compound  space group  system  experiment  method  result
perovskite barium zirconium trisulfide  -  -  a = 7.06, b = 9.981, c = 7.025 Å (on the paper's own axes)  PBEsol  lattice parameter a 7.074 Å; c-axis lattice parameter 6.927 Å
MgLaNi2P2  P-3m1  -  -  PBEsol  lattice parameter a 3.962 Å; c-axis lattice parameter 6.878 Å; density 6.085 g/cm^3; ⟨d_NN⟩ 2.469 Å
FeCo  C2/m  -  FeCo (wairauite, Pm-3m): density 8.23 g/cm³ (calculated from X-ray cell)  PBEsol  lattice parameter a 8.829 Å; length of lattice vector b 2.436 Å; c-axis lattice parameter 4.221 Å; density 9.546 g/cm^3; ⟨d_NN⟩ 2.388 Å; conventional unit cell angle β 118.4 degrees
Au4ScCa  P4/mmm  Pt atom occupying an Au lattice site (Pt_Au) (next to 5 Au, 4 Ca and 1 Sc), substituted fraction x = 1/16  -  r²SCAN  lattice parameter a 3.620 Å; c-axis lattice parameter 8.968 Å; doped-site bond distance d_avg, averaged over the 10 nearest neighbours 2.985 Å; relative change in volume per atom -0.463 %